Simulation summary

Calculations on barium aluminum oxide (BaAl₂O₄) in C2, monoclinic with SevenNet-0+D3(BJ) (machine-learned potential) yield an average volume per atom of 15 A^3/atom. In the lab, BaAl2O4 (P6322) shows a volume of 14.82 Å³/atom (diffraction). With r²SCAN, we obtain for Na2AgPS4 in Pmn21 an average volume per atom of 22 A^3/atom. Calculations on LaCu3Ni4O12 in Im-3 with r²SCAN yield an average volume per atom of 9 A^3/atom. With PBEsol, we obtain for ordered Mg₀.₅Cd₀.₅Se₀.₂₅Te₀.₇₅ in Fmm2, orthorhombic an average volume per atom of 32 A^3/atom. Calculations on InP₂O₂N₃ in Cm, monoclinic with r²SCAN yield an average volume per atom of 13 A^3/atom. Calculations on AcIr₂In₂ in I4/mmm, tetragonal with r2SCAN+rVV10 yield an average volume per atom of 23 A^3/atom. Calculations on Ti8N7 in P-3m1 with r²SCAN yield an average volume per atom of 10 A^3/atom. With PBEsol, we obtain for RhAgCu₂ in Pmm2, orthorhombic an average volume per atom of 13 A^3/atom.